Experiment gives CaMg2N2 (P-3m1) a band gap of 3.25 eV (powder, optical reflectance).
Q: What does HSE06 give for calcium magnesium nitride (#164)?
A: The computed VBM–CBM gap is 3.28 eV.

Task: estimate the PBEsol result for Pd2NaSi2 (#139).
Answer: 300 K nanowire resistivity for a square cross section 8 nm on a side 28.6 uOhm cm

Q: What does PBE give for InPtNa (#189)?
A: The mass density is 8.45 g cm⁻³, the energy above the convex hull of competing phases is -20 meV per atom, the cohesive energy per atom is 3.33 eV/atom and the electronic density of states at the Fermi level N(EF) is 0.33 per eV per atom.

Task: estimate the r²SCAN result for Cs2Ge2Br3Cl3 (#1).
Answer: formation energy -1.36 eV/atom

Q: What does PBE give for MoPdBa2O6 (#225)?
A: The magnetic moment is 0.00 μB/atom.

Q: What does r²SCAN give for ZnRh2Nb (#59) (spin-paired calculation)?
A: The formation energy is -0.55 eV/atom.

In experiments on KTaO3 (Pm-3m), the highest zone-centre phonon is 546 cm⁻¹ (single crystal, 300 K, hyper-Raman scattering).
Task: estimate the PBEsol result for KTaO3 (Pm-3m) (remark: without LO-TO splitting).
Answer: highest phonon wavenumber at q = 0 (without LO–TO splitting) 533 cm-1

Q: What does r²SCAN give for AlRhLi4Ge2 (#115)?
A: The volume is 14.0 Å³/atom.